DFT results

crystal; space group; case; theory; K0 [GPa]; experimental value
TiCrAl6; P4/mmm; -; r²SCAN; 110; -
wurtzite BeS; P63mc; -; PET-OMAD-S (machine-learned potential); 92; BeS (F-43m): bulk modulus = 105 GPa
HfSiC2; P3m1; -; PBE; 163; -
antifluorite Li2Se; -; -; PBEsol; 36; -
Heusler TaNi2Ga; -; -; PBEsol; 215; -
Ti2Al5Si; P-4m2; -; r²SCAN; 121; -
Ga2AlSb3; P3m1; -; PET-OMAD-S (machine-learned potential); 48; -
EuBi2O4Cl; P4/mmm; -; r²SCAN; 74; -
NiAs-type PtPb; -; -; PET-OMAD-S (machine-learned potential); 98; -
LaNiCu3Zn; P-6m2; -; r²SCAN; 109; -
HfNbN2; P-6m2; -; PET-MAD-S 1.6 (machine-learned potential); 238; -
TaTiGe2Si2; F222; -; r²SCAN; 155; -
HfZnCd; Imma; superlattice with a 1 + 1 repeat; PET-OMat-S (machine-learned potential); 99; -
chalcopyrite CdGeP2; I-42d; -; PBEsol; 73; -
Mn2O3(OH); Pmn21; -; r2SCAN+rVV10; 135; -
CaZnC2O6; R-3; -; PBEsol; 103; -